Experimental results

NaLiS (anti-PbFCl, P4/nmm, Z = 2) | experimental | cell volume 105.3 Å³
USi2Rh2 (I4/mmm, Z = 2, diffraction) | experimental | cell volume 159.4 Å³
Cu10Sb3 (δ′ (hP26), P63/m, 26 atoms per cell) | experimental | cell volume 368.1 Å³
H9C3SN4O3 (P-1, 40 atoms per cell, 100 K, diffraction) | experimental | cell volume 367.7 Å³
Eu5Bi3 (P63/mcm, 16 atoms per cell, diffraction) | experimental | cell volume 579.2 Å³
TmRhSn (Fe2P type, P-62m, 9 atoms per cell) | experimental | cell volume 180.4 Å³
RbZn2BBr2O3 (R32, hexagonal axes, 27 atoms per cell, single crystal, 293 K, single-crystal X-ray diffraction) | experimental | cell volume 627.7 Å³
Co4B6O13 (I-43m, Z = 2, diffraction) | experimental | cell volume 418.9 Å³
Fe2TiO4 (ulvöspinel, inverse spinel, Fd-3m, Z = 8, 298 K) | experimental | cell volume 621.5 Å³
Na2O (cF12, Fm-3m, Z = 4) | experimental | cell volume 171.9 Å³
YbMnO3 (hexagonal, P63cm, 30 atoms per cell, powder, XRD Rietveld refinement) | experimental | cell volume 358.1 Å³
CrGaFe2 (Fm-3m, Z = 4, diffraction) | experimental | cell volume 197.5 Å³
Y2Si3N4O3 (P-421m, Z = 2, time-of-flight neutron powder diffraction) | experimental | cell volume 283.6 Å³
Rb2LiNbS4 (P-1, Z = 4, diffraction) | experimental | cell volume 893.2 Å³
HgSb2O6 (PbSb2O6 type, P-31m, 9 atoms per cell) | experimental | cell volume 115.7 Å³
LiYF4 (I41/a, 24 atoms per cell, diffraction) | experimental | cell volume 286.4 Å³
Zn2SiO4 (willemite (phenacite type), R-3, hexagonal axes, 126 atoms per cell, 298 K, X-ray diffraction) | experimental | cell volume 1567 Å³
HgS (F-43m, 8 atoms per cell, diffraction) | experimental | cell volume 200.4 Å³
Ca3Co2O6 (rhombohedral, R-3c, hexagonal axes, 66 atoms per cell, 35 K, hexagonal setting, powder neutron diffraction) | experimental | cell volume 740.3 Å³
TiSiRu (Ima2, 36 atoms per cell, diffraction) | experimental | cell volume 509.7 Å³
ZrI4O12 (P4/n, 34 atoms per cell, diffraction) | experimental | cell volume 526 Å³
ZnS (P63mc, 32 atoms per cell, diffraction) | experimental | cell volume 632.9 Å³
FeWClO4 (P4/nmm, Z = 2, diffraction) | experimental | cell volume 234.9 Å³
RbCuHfSe3 (Cmcm, 24 atoms per cell, single crystal, 173 K, single-crystal X-ray diffraction) | experimental | cell volume 591.8 Å³
Sn2P2O7 (P-1, Z = 4, 93 K, diffraction) | experimental | cell volume 660.5 Å³
Sb2NiO4 (tetragonal, P42/mbc, Z = 4) | experimental | cell volume 414.6 Å³
SmCuW2O8 (P-1, Z = 2, diffraction) | experimental | cell volume 307.7 Å³
CoCr2O4 (spinel, Fd-3m, 56 atoms per cell) | experimental | cell volume 579.3 Å³
CrP3O9 (Cc, Z = 12, 293 K, diffraction) | experimental | cell volume 1850 Å³
BaCuSi4O10 (P4/ncc, 64 atoms per cell, diffraction) | experimental | cell volume 893.4 Å³
Ta4N5 (I4/m, 18 atoms per cell) | experimental | cell volume 199.6 Å³
CdS (cubic, F-43m, Z = 4, 300 K) | experimental | cell volume 197.6 Å³